Computed values

beta-iron sesquioxide (Fe2O3)
functional: r²SCAN+U
equilibrium volume at 300 K: 10.57 Å3/atom
mass density at 300 K: 5.02 g/cm³
static-lattice bulk modulus: 202 GPa
K(T = 0 K): 196 GPa
K(T = 300 K): 194 GPa
constant-pressure heat capacity at 300 K: 98.0 J/(mol K)
measured: Fe2O3 (R-3c): volume 10.06 Å³/atom (diffraction); Fe2O3 (corundum type, R-3c): bulk modulus 219 GPa (single crystal, 300 K, single-crystal X-ray diffraction); Fe2O3 (haematite, R-3c): heat capacity 103.85 J/(mol K) (298 K); Fe2O3 (hematite, R-3c): density 5.26 g/cm³ (specific gravity)

Mg4RhSn2 [Cmmm]
functional: r²SCAN
convex hull distance ΔE_hull: 112 meV/atom
energy of cohesion: 2.96 eV per atom
DOS at EF: 0.28 per eV per atom
bare linear specific-heat coefficient γb: 4.55 mJ/(mol K²)
density ρ: 4.94 g/cm³
DFT+SOC formation energy: -0.273 eV per atom

MgB [R-3m, No. 166]
functional: r²SCAN+rVV10
Cv (T = 50 K): 2.0 J/(mol K)
Cv (T = 100 K): 11.2 J/(mol K)
Cv (T = 200 K): 26.4 J/(mol K)
Cv (T = 298 K): 35.2 J/(mol K)
Cv (T = 600 K): 45.2 J/(mol K)
Cv (T = 1000 K): 48.0 J/(mol K)

OsB2 [P63/mmc]
functional: PBEsol+SOC
superconducting pairing gap: 0.31 meV
relative variation of the superconducting energy gap Δ: 91 %
superconducting London penetration depth: 70 nm
ξ: 170 nm
renormalized Sommerfeld coefficient γ0(1 + λep): 3.0 mJ/(K² mol of formula units)
total density of states at EF (spin up + spin down): 0.28 per eV per atom
measured: OsB2 (Pmmn): Sommerfeld coefficient 1.95 mJ/(mol K²) (below 10 K, by heat capacity, on a single crystal)

Ta2WCu [P4/mmm, No. 123]
functional: r²SCAN
convex hull distance ΔE_hull: 94 meV/atom
energy of cohesion: 6.91 eV per atom
DOS at EF: 0.93 per eV per atom
bare linear specific-heat coefficient γb: 8.80 mJ/(mol K²)
density ρ: 15.87 g/cm³
DFT+SOC formation energy: 0.037 eV per atom

VCr2InB4 [Pmmm, No. 47]
functional: PBEsol+DMFT
electronic heat capacity coefficient: 12.024 mJ/(mol K²)

YVNi [P4/nmm, No. 129], double counting: fixed, bands: pbesol, kelvin: 600
functional: PBEsol+DMFT at 600 K with a fixed double counting
smaller of the magnetic-ion shares of the valence and conduction band edge states in DMFT, taken as 0 when no gap exists or a wide band sets it: 0.00 %
electronic heat capacity coefficient by DMFT: 14.7 mJ/(mol K²)

In3As2Sb [I-4m2, No. 119]
functional: PET-OMAD-S (machine-learned potential)
frequency of the lowest Γ-point optical mode (negative values denote imaginary frequencies): 40.75 1/cm
linear CTE α_avg (300 K): 5.710 ppm/°C
Gruneisen gamma at 300 K: 0.623
Cp at 300 K: 144.18 J/(mol K)
entropy S at T = 298.15 K: 248.10 J/(mol K)

chalcopyrite magnesium silicon nitride (MgSiN2) [I-42d, No. 122]
functional: r²SCAN, harmonic, at constant volume
r2SCAN harmonic phonon heat capacity at 298 K: 60.0 J/(mol K)
measured: MgSiN2 (Pna21): heat capacity 61.72 J/(mol K) (polycrystal, 300 K, adiabatic calorimetry)

TiGe [P213]
functional: PBEsol+DMFT
electronic heat capacity coefficient: 5.620 mJ/(mol K²)

NaCdSb [Pnma, No. 62]
functional: r²SCAN+rVV10
S_vib(50 K): 24.3 J/(mol K)
S_vib(100 K): 59.4 J/(mol K)
S_vib(200 K): 105.9 J/(mol K)
S_vib(298 K): 134.4 J/(mol K)
S_vib(600 K): 186.3 J/(mol K)
S_vib(1000 K): 224.4 J/(mol K)

WRh9Ga2 [P4/mmm, No. 123]
functional: r²SCAN
convex hull distance ΔE_hull: 39 meV/atom
energy of cohesion: 5.53 eV per atom
DOS at EF: 0.91 per eV per atom
bare linear specific-heat coefficient γb: 25.8 mJ/(mol K²)
density ρ: 12.43 g/cm³
DFT+SOC formation energy: -0.307 eV per atom

CrRh2 [P63/mmc], +2% biaxial strain in the (11-20) plane, other dimensions held
functional: PBEsol+DMFT
electronic heat capacity coefficient: 7.803 mJ/(mol K²)

Zr2PI2 [P-3m1, No. 164]
functional: r²SCAN+rVV10
convex hull distance ΔE_hull: 0.0 meV/atom
energy of cohesion: 5.03 eV per atom
DOS at EF: 0.23 per eV per atom
bare linear specific-heat coefficient γb: 2.75 mJ/(mol K²)
density ρ: 5.83 g/cm³
DFT+SOC formation energy: -1.336 eV per atom

MgFe2B6 [Immm, No. 71]
functional: r²SCAN
convex hull distance ΔE_hull: 63 meV/atom
energy of cohesion: 5.51 eV per atom
DOS at EF: 0.12 per eV per atom
bare linear specific-heat coefficient γb: 2.61 mJ/(mol K²)
density ρ: 4.39 g/cm³

CaFe2O4-type BaDy2O4
functional: r²SCAN
Cv (T = 50 K): 32.9 J/(mol K)
Cv (T = 100 K): 75.6 J/(mol K)
Cv (T = 200 K): 127.4 J/(mol K)
Cv (T = 298 K): 149.1 J/(mol K)
Cv (T = 600 K): 167.3 J/(mol K)
Cv (T = 1000 K): 172.2 J/(mol K)

BaCu3Si2 [C2/m, No. 12]
functional: r²SCAN
convex hull distance ΔE_hull: 66 meV/atom
energy of cohesion: 4.08 eV per atom
DOS at EF: 0.33 per eV per atom
bare linear specific-heat coefficient γb: 4.74 mJ/(mol K²)
density ρ: 5.62 g/cm³

Rb3Cu2PdCl9 [P-3m1, No. 164]
functional: r²SCAN+U
convex hull distance ΔE_hull: 16 meV/atom
DOS at EF: 0.16 per eV per atom
bare linear specific-heat coefficient γb: 5.7 mJ/(mol K²)
density ρ: 3.82 g/cm³

Cs5Ce2F12 [C2/m, No. 12]
functional: r²SCAN+U
convex hull distance ΔE_hull: 11 meV/atom
DOS at EF: 0.54 per eV per atom
bare linear specific-heat coefficient γb: 24.3 mJ/(mol K²)
density ρ: 4.66 g/cm³

Ba3MgGe2 [Ibam, No. 72]
functional: r²SCAN
Cv (T = 50 K): 79.8 J/(mol K)
Cv (T = 100 K): 121.8 J/(mol K)
Cv (T = 200 K): 141.6 J/(mol K)
Cv (T = 298 K): 145.8 J/(mol K)
Cv (T = 600 K): 148.8 J/(mol K)
Cv (T = 1000 K): 149.4 J/(mol K)

Hf6IrBi2 [P-62m, No. 189]
functional: r²SCAN
convex hull distance ΔE_hull: 0.0 meV/atom
energy of cohesion: 5.97 eV per atom
DOS at EF: 0.50 per eV per atom
bare linear specific-heat coefficient γb: 10.62 mJ/(mol K²)
density ρ: 14.18 g/cm³
DFT+SOC formation energy: -0.416 eV per atom

Tl2CuS6 [C2/c, No. 15]
functional: r²SCAN+rVV10
convex hull distance ΔE_hull: 109 meV/atom
energy of cohesion: 3.15 eV per atom
DOS at EF: 0.32 per eV per atom
bare linear specific-heat coefficient γb: 6.66 mJ/(mol K²)
density ρ: 4.16 g/cm³
DFT+SOC formation energy: -0.082 eV per atom

ZrNiPt6 [C2/m]
functional: r²SCAN
convex hull distance ΔE_hull: 87 meV/atom
energy of cohesion: 6.08 eV per atom
DOS at EF: 0.84 per eV per atom
bare linear specific-heat coefficient γb: 15.84 mJ/(mol K²)
density ρ: 17.77 g/cm³
DFT+SOC formation energy: -0.510 eV per atom

La3Ir2Sn7 [Cmmm, No. 65]
functional: r²SCAN
convex hull distance ΔE_hull: 21 meV/atom
energy of cohesion: 4.78 eV per atom
DOS at EF: 0.48 per eV per atom
bare linear specific-heat coefficient γb: 13.6 mJ/(mol K²)
density ρ: 8.76 g/cm³
DFT+SOC formation energy: -0.704 eV per atom

Zr4NiP [P4/mcc, No. 124]
functional: r²SCAN
convex hull distance ΔE_hull: 84 meV/atom
energy of cohesion: 5.83 eV per atom
DOS at EF: 0.84 per eV per atom
bare linear specific-heat coefficient γb: 11.94 mJ/(mol K²)
density ρ: 6.78 g/cm³

La9Co2In3 [P-3m1, No. 164]
functional: r²SCAN
convex hull distance ΔE_hull: 29 meV/atom
energy of cohesion: 4.05 eV per atom
DOS at EF: 0.84 per eV per atom
bare linear specific-heat coefficient γb: 27.6 mJ/(mol K²)
density ρ: 6.50 g/cm³

cubic barium tin oxide (BaSnO3)
functional: r²SCAN, harmonic, at constant volume
r2SCAN harmonic phonon heat capacity at 298 K: 103.0 J/(mol K)

Ca4RhGa [C2/c]
functional: r²SCAN
convex hull distance ΔE_hull: 29 meV/atom
energy of cohesion: 3.15 eV per atom
DOS at EF: 0.37 per eV per atom
bare linear specific-heat coefficient γb: 5.28 mJ/(mol K²)
density ρ: 3.22 g/cm³

YFe4As12 [Im-3, No. 204]
functional: r²SCAN
convex hull distance ΔE_hull: 25 meV/atom
energy of cohesion: 3.65 eV per atom
DOS at EF: 0.30 per eV per atom
bare linear specific-heat coefficient γb: 12.1 mJ/(mol K²)
density ρ: 7.10 g/cm³

MnGaAlO4 [Cmcm, No. 63]
functional: r²SCAN+U
Cv (T = 50 K): 15.4 J/(mol K)
Cv (T = 100 K): 48.3 J/(mol K)
Cv (T = 200 K): 98.0 J/(mol K)
Cv (T = 298 K): 126.7 J/(mol K)
Cv (T = 600 K): 158.9 J/(mol K)
Cv (T = 1000 K): 168.7 J/(mol K)

CsRbBi2 [P2_12_12_1, No. 19]
functional: r²SCAN, harmonic, at constant volume
r2SCAN harmonic phonon heat capacity at 298 K: 98.8 J/(mol K)

Y6Ni2S [P2_1/c, No. 14]
functional: r²SCAN
convex hull distance ΔE_hull: 48 meV/atom
energy of cohesion: 4.75 eV per atom
DOS at EF: 0.86 per eV per atom
bare linear specific-heat coefficient γb: 18.27 mJ/(mol K²)
density ρ: 4.97 g/cm³